Simulation summary

According to r2SCAN, ScOsGe (P-62m) has a computed bandgap energy of 0.00 eV.
According to HSE06, CaHfO3 (P4/mbm, #127) has a computed bandgap energy of 5.27 eV.
At the r2SCAN level, Li2GdIO6 (R-3) shows a computed bandgap energy of 3.50 eV.
According to HSE06, C19H13IN2O2 (P21, #4) has a computed bandgap energy of 3.46 eV.
At the HSE06 level, Pb17PtZr6Ti12O54 (Pm, #6) shows a computed bandgap energy of 3.41 eV.
According to HSE06, PdPt7Bi2P2 (I4/mmm, #139) has a computed bandgap energy of 0.00 eV.
At the HSE06+D3 level, tetragonal BiOCl shows a computed bandgap energy of 3.61 eV. When it is measured, the band gap is 3.3 eV (layered tetragonal, powder, diffuse reflectance).
At the HSE06 level, RbMgTiBr6 (C2/c) shows a computed bandgap energy of 2.65 eV.
According to r²SCAN+rVV10, C16H16CdN6O8 (P-1, #2) has a computed bandgap energy of 3.19 eV.
According to r2SCAN, SrCo2Sn8 (Cccm, #66) has a computed bandgap energy of 0.00 eV.
At the r2SCAN level, BaRhSiN (P4/nmm, #129) shows a computed bandgap energy of 0.00 eV.
According to HSE06, Ce3Y5N8 (R-3m, #166) has a computed bandgap energy of 0.00 eV.